Calculated properties

| Formula | Symmetry | experimental value | Theory | Spin magnetisation [T] |
|---|---|---|---|---|
| orthorhombic Pd$_2$FeTe$_2$ | No. 72 | - | r2SCAN+SOC | 0.31 |
| tetragonal MnCu$_3$S$_4$ | No. 121 | - | r2SCAN+SOC | 0.16 |
| rhombohedral CrMn$_3$O$_8$ | No. 166 | - | r2SCAN+SOC | 1.02 |
| Zr2Fe3Ge | P63/mmc | - | r2SCAN+SOC | 0.59 |
| tetragonal Pt$_{12}$Rh$_3$Fe | No. 123 | - | r2SCAN+SOC | 0.47 |
| monoclinic CoFe$_7$ | No. 10 | - | r2SCAN+SOC | 2.54 |
| cubic AuFe$_4$Hf | No. 216 | - | r2SCAN+SOC | 1.28 |
| CaYCo4P4 | P4/mmm | - | r2SCAN+SOC | 0.26 |
| monoclinic C$_6$H$_{10}$GdN$_3$O$_{11}$P$_2$ | No. 15 | - | r2SCAN+SOC | 0.24 |
| Fe3Co4Pt | P4/mmm | - | r2SCAN+SOC | 2.02 |
| orthorhombic AgFr$_2$F$_4$ | No. 64 | - | r2SCAN+SOC | 0.07 |
| tetragonal Pd$_7$MnAs$_2$ | No. 139 | - | r2SCAN+SOC | 0.34 |
| tetragonal MoZrCeO$_6$ | No. 102 | - | r2SCAN+SOC | 0.19 |
| orthorhombic Cu$_4$Co$_3$Hf$_2$ | No. 69 | - | r2SCAN+SOC | 0.35 |
| cubic RuCoZr$_2$ | No. 225 | - | r2SCAN+SOC | 0.19 |
| orthorhombic Ni$_2$Fe | No. 63 | Ni2Fe (alloy, Fm-3m): saturation moment per atom 1.444 μB (2 K, SQUID) | r2SCAN+SOC | 1.57 |
| tetragonal Au$_3$TiLa$_2$Ge$_4$ | No. 115 | - | r2SCAN+SOC | 0.06 |
| monoclinic Pd$_6$NiSb | No. 12 | - | r2SCAN+SOC | 0.15 |
| ScCo4Sn6 | I-42m | - | r2SCAN+SOC | 0.08 |
| rhombohedral VTi$_3$GaSe$_8$ | No. 160 | - | r2SCAN+SOC | 0.08 |